Task: estimate the r2SCAN+rVV10 result for AgAlTeSe in Cc.
Answer: phonon entropy at 50 K 31.6 J/(mol K), phonon entropy at 100 K 69.2 J/(mol K), phonon entropy at 200 K 122.8 J/(mol K), phonon entropy at 298 K 158.8 J/(mol K), phonon entropy at 600 K 226.0 J/(mol K) and phonon entropy at 1000 K 276.4 J/(mol K)

Q: What does r2SCAN+rVV10 give for tetragonal MgCdZn2Te4 in I-42m?
A: The phonon entropy at 50 K is 61.6 J/(mol K), the phonon entropy at 100 K is 143.2 J/(mol K), the phonon entropy at 200 K is 259.2 J/(mol K), the phonon entropy at 298 K is 334.4 J/(mol K), the phonon entropy at 600 K is 470.4 J/(mol K) and the phonon entropy at 1000 K is 572.0 J/(mol K).

Q: What does DFT (r2SCAN) give for cubic WMo in Fd-3m?
A: The phonon entropy at 50 K is 3.2 J/(mol K), the phonon entropy at 100 K is 16.4 J/(mol K), the phonon entropy at 200 K is 42.0 J/(mol K), the phonon entropy at 298 K is 60.0 J/(mol K), the phonon entropy at 600 K is 93.6 J/(mol K) and the phonon entropy at 1000 K is 118.8 J/(mol K).

Task: estimate the DFT (r2SCAN) result for YBi2InO6 in P21/c.
Answer: phonon entropy at 50 K 27 J/(mol K), phonon entropy at 100 K 80 J/(mol K), phonon entropy at 200 K 180 J/(mol K), phonon entropy at 298 K 258 J/(mol K), phonon entropy at 600 K 417 J/(mol K) and phonon entropy at 1000 K 541 J/(mol K)

Q: What does r2SCAN+rVV10 give for MnFeS2 in P-4m2?
A: The phonon entropy at 50 K is 12.4 J/(mol K), the phonon entropy at 100 K is 36.4 J/(mol K), the phonon entropy at 200 K is 82.4 J/(mol K), the phonon entropy at 298 K is 116.8 J/(mol K), the phonon entropy at 600 K is 182.8 J/(mol K) and the phonon entropy at 1000 K is 232.8 J/(mol K).

Task: estimate the DFT (r2SCAN) result for orthorhombic Na2S5 in Pnma.
Answer: phonon entropy at 50 K 28.7 J/(mol K), phonon entropy at 100 K 82.6 J/(mol K), phonon entropy at 200 K 169.4 J/(mol K), phonon entropy at 298 K 229.6 J/(mol K), phonon entropy at 600 K 345.1 J/(mol K) and phonon entropy at 1000 K 432.6 J/(mol K)

Q: What does DFT (r2SCAN) give for Ba7Ir(BO3)6 in R-3?
A: The phonon entropy at 50 K is 80 J/(mol K), the phonon entropy at 100 K is 227 J/(mol K), the phonon entropy at 200 K is 490 J/(mol K), the phonon entropy at 298 K is 691 J/(mol K), the phonon entropy at 600 K is 1130 J/(mol K) and the phonon entropy at 1000 K is 1504 J/(mol K).

Task: estimate the r2SCAN+rVV10 result for orthorhombic SrCaZnSbAs in Cmc21.
Answer: phonon entropy at 50 K 25.0 J/(mol K), phonon entropy at 100 K 74.0 J/(mol K), phonon entropy at 200 K 146.5 J/(mol K), phonon entropy at 298 K 193.5 J/(mol K), phonon entropy at 600 K 279.0 J/(mol K) and phonon entropy at 1000 K 342.5 J/(mol K)

Q: What does DFT (r2SCAN) give for Sc4BiS2 in Cmcm?
A: The phonon entropy at 50 K is 21.0 J/(mol K), the phonon entropy at 100 K is 67.2 J/(mol K), the phonon entropy at 200 K is 150.5 J/(mol K), the phonon entropy at 298 K is 211.4 J/(mol K), the phonon entropy at 600 K is 327.6 J/(mol K) and the phonon entropy at 1000 K is 415.1 J/(mol K).

Q: What does DFT (r2SCAN) give for Mg2SnGeN4 in Pmn21?
A: The phonon entropy at 50 K is 5.6 J/(mol K), the phonon entropy at 100 K is 24.8 J/(mol K), the phonon entropy at 200 K is 75.2 J/(mol K), the phonon entropy at 298 K is 124.8 J/(mol K), the phonon entropy at 600 K is 238.4 J/(mol K) and the phonon entropy at 1000 K is 334.4 J/(mol K).

Q: What does r2SCAN+rVV10 give for monoclinic Rb2GeS3 in C2/m?
A: The phonon entropy at 50 K is 43.2 J/(mol K), the phonon entropy at 100 K is 99.6 J/(mol K), the phonon entropy at 200 K is 178.8 J/(mol K), the phonon entropy at 298 K is 232.8 J/(mol K), the phonon entropy at 600 K is 333.0 J/(mol K) and the phonon entropy at 1000 K is 408.6 J/(mol K).

Task: estimate the r2SCAN+U result for garnet-type Co3Al2Si3O12.
Answer: phonon entropy at 50 K 16 J/(mol K), phonon entropy at 100 K 64 J/(mol K), phonon entropy at 200 K 188 J/(mol K), phonon entropy at 298 K 304 J/(mol K), phonon entropy at 600 K 578 J/(mol K) and phonon entropy at 1000 K 812 J/(mol K)

Q: What does r2SCAN+U give for inverse trirutile Cr2WO6?
A: The phonon entropy at 50 K is 4.5 J/(mol K), the phonon entropy at 100 K is 24.3 J/(mol K), the phonon entropy at 200 K is 81.0 J/(mol K), the phonon entropy at 298 K is 136.8 J/(mol K), the phonon entropy at 600 K is 266.4 J/(mol K) and the phonon entropy at 1000 K is 374.4 J/(mol K).

Task: estimate the DFT (r2SCAN) result for CuZnRhO4 in Imma.
Answer: phonon entropy at 50 K 5.6 J/(mol K), phonon entropy at 100 K 25.9 J/(mol K), phonon entropy at 200 K 77.7 J/(mol K), phonon entropy at 298 K 125.3 J/(mol K), phonon entropy at 600 K 230.3 J/(mol K) and phonon entropy at 1000 K 315.7 J/(mol K)

Task: estimate the DFT (r2SCAN) result for Li3VO4·6H2O in R3.
Answer: phonon entropy at 50 K 21 J/(mol K), phonon entropy at 100 K 78 J/(mol K), phonon entropy at 200 K 203 J/(mol K), phonon entropy at 298 K 315 J/(mol K), phonon entropy at 600 K 585 J/(mol K) and phonon entropy at 1000 K 835 J/(mol K)

Q: What does DFT (r2SCAN) give for monoclinic NdAl3(BO3)4 in C2/c?
A: The phonon entropy at 50 K is 8 J/(mol K), the phonon entropy at 100 K is 42 J/(mol K), the phonon entropy at 200 K is 138 J/(mol K), the phonon entropy at 298 K is 238 J/(mol K), the phonon entropy at 600 K is 488 J/(mol K) and the phonon entropy at 1000 K is 714 J/(mol K).

Task: estimate the DFT (r2SCAN) result for monoclinic TmMoO4Cl in C2/m.
Answer: phonon entropy at 50 K 17.5 J/(mol K), phonon entropy at 100 K 54.6 J/(mol K), phonon entropy at 200 K 122.5 J/(mol K), phonon entropy at 298 K 173.6 J/(mol K), phonon entropy at 600 K 278.6 J/(mol K) and phonon entropy at 1000 K 363.3 J/(mol K)

Task: estimate the r2SCAN+U result for tetragonal FeV2O4 in I41/a.
Answer: phonon entropy at 50 K 5.6 J/(mol K), phonon entropy at 100 K 24.5 J/(mol K), phonon entropy at 200 K 74.9 J/(mol K), phonon entropy at 298 K 122.5 J/(mol K), phonon entropy at 600 K 227.5 J/(mol K) and phonon entropy at 1000 K 312.2 J/(mol K)
Experiment gives FeV2O4 (Fd-3m) a standard entropy of 157 J/(mol K) (298 K).

Task: estimate the r2SCAN+rVV10 result for SrBi2Te4 in R-3m.
Answer: phonon entropy at 50 K 71.4 J/(mol K), phonon entropy at 100 K 162.4 J/(mol K), phonon entropy at 200 K 274.4 J/(mol K), phonon entropy at 298 K 342.3 J/(mol K), phonon entropy at 600 K 463.4 J/(mol K) and phonon entropy at 1000 K 552.3 J/(mol K)

Q: What does DFT (r2SCAN) give for orthorhombic Tb2FeC4 in Ibam?
A: The phonon entropy at 50 K is 11.2 J/(mol K), the phonon entropy at 100 K is 38.5 J/(mol K), the phonon entropy at 200 K is 92.4 J/(mol K), the phonon entropy at 298 K is 137.2 J/(mol K), the phonon entropy at 600 K is 236.6 J/(mol K) and the phonon entropy at 1000 K is 319.2 J/(mol K).

Task: estimate the DFT (r2SCAN) result for tetragonal BaBi2Al4O12 in I4/m.
Answer: phonon entropy at 50 K 23 J/(mol K), phonon entropy at 100 K 72 J/(mol K), phonon entropy at 200 K 196 J/(mol K), phonon entropy at 298 K 314 J/(mol K), phonon entropy at 600 K 589 J/(mol K) and phonon entropy at 1000 K 817 J/(mol K)

Task: estimate the DFT (r2SCAN) result for gamma-K2CO3.
Answer: phonon entropy at 50 K 16.8 J/(mol K), phonon entropy at 100 K 54.0 J/(mol K), phonon entropy at 200 K 112.8 J/(mol K), phonon entropy at 298 K 153.0 J/(mol K), phonon entropy at 600 K 235.8 J/(mol K) and phonon entropy at 1000 K 305.4 J/(mol K)
Experimentally, K2CO3 (P21/c) has a standard entropy of 155.5 J/(mol K) (298.15 K, evaluated compilation).

Task: estimate the r2SCAN+U result for monoclinic Li2Co(SO4)2 in P21/c.
Answer: phonon entropy at 50 K 12 J/(mol K), phonon entropy at 100 K 51 J/(mol K), phonon entropy at 200 K 135 J/(mol K), phonon entropy at 298 K 209 J/(mol K), phonon entropy at 600 K 382 J/(mol K) and phonon entropy at 1000 K 532 J/(mol K)

Q: What does DFT (r2SCAN) give for RhSb2 in P21/c?
A: The phonon entropy at 50 K is 9.6 J/(mol K), the phonon entropy at 100 K is 34.8 J/(mol K), the phonon entropy at 200 K is 76.2 J/(mol K), the phonon entropy at 298 K is 103.8 J/(mol K), the phonon entropy at 600 K is 154.8 J/(mol K) and the phonon entropy at 1000 K is 192.6 J/(mol K).

Q: What does DFT (r2SCAN) give for rhombohedral ErOF?
A: The phonon entropy at 50 K is 4.5 J/(mol K), the phonon entropy at 100 K is 17.4 J/(mol K), the phonon entropy at 200 K is 45.0 J/(mol K), the phonon entropy at 298 K is 67.5 J/(mol K), the phonon entropy at 600 K is 114.6 J/(mol K) and the phonon entropy at 1000 K is 151.5 J/(mol K).

Task: estimate the DFT (r2SCAN) result for Na4BiPu3S8 in R-3m.
Answer: phonon entropy at 50 K 67 J/(mol K), phonon entropy at 100 K 200 J/(mol K), phonon entropy at 200 K 416 J/(mol K), phonon entropy at 298 K 563 J/(mol K), phonon entropy at 600 K 834 J/(mol K) and phonon entropy at 1000 K 1037 J/(mol K)

Task: estimate the r2SCAN+rVV10 result for Si(SO4)2 in C2/m.
Answer: phonon entropy at 50 K 15 J/(mol K), phonon entropy at 100 K 43 J/(mol K), phonon entropy at 200 K 102 J/(mol K), phonon entropy at 298 K 157 J/(mol K), phonon entropy at 600 K 295 J/(mol K) and phonon entropy at 1000 K 419 J/(mol K)

Q: What does r2SCAN+U give for rhombohedral ZnNi3O7 in R-3?
A: The phonon entropy at 50 K is 7 J/(mol K), the phonon entropy at 100 K is 29 J/(mol K), the phonon entropy at 200 K is 89 J/(mol K), the phonon entropy at 298 K is 152 J/(mol K), the phonon entropy at 600 K is 306 J/(mol K) and the phonon entropy at 1000 K is 437 J/(mol K).

Task: estimate the r2SCAN+rVV10 result for CaYAgSe3 in P21/m.
Answer: phonon entropy at 50 K 31.2 J/(mol K), phonon entropy at 100 K 90.6 J/(mol K), phonon entropy at 200 K 178.2 J/(mol K), phonon entropy at 298 K 234.6 J/(mol K), phonon entropy at 600 K 337.2 J/(mol K) and phonon entropy at 1000 K 413.4 J/(mol K)

Task: estimate the DFT (r2SCAN) result for tetragonal LiYbF4 in I41/a.
Answer: phonon entropy at 50 K 9.0 J/(mol K), phonon entropy at 100 K 33.0 J/(mol K), phonon entropy at 200 K 88.2 J/(mol K), phonon entropy at 298 K 133.8 J/(mol K), phonon entropy at 600 K 228.6 J/(mol K) and phonon entropy at 1000 K 303.0 J/(mol K)

Task: estimate the r2SCAN+rVV10 result for rhombohedral CrS2 in R3m.
Answer: phonon entropy at 50 K 3.0 J/(mol K), phonon entropy at 100 K 13.2 J/(mol K), phonon entropy at 200 K 40.5 J/(mol K), phonon entropy at 298 K 63.6 J/(mol K), phonon entropy at 600 K 111.3 J/(mol K) and phonon entropy at 1000 K 148.5 J/(mol K)

Q: What does DFT (r2SCAN) give for NiInCr4S8 in F-43m?
A: The phonon entropy at 50 K is 21 J/(mol K), the phonon entropy at 100 K is 87 J/(mol K), the phonon entropy at 200 K is 232 J/(mol K), the phonon entropy at 298 K is 349 J/(mol K), the phonon entropy at 600 K is 575 J/(mol K) and the phonon entropy at 1000 K is 750 J/(mol K).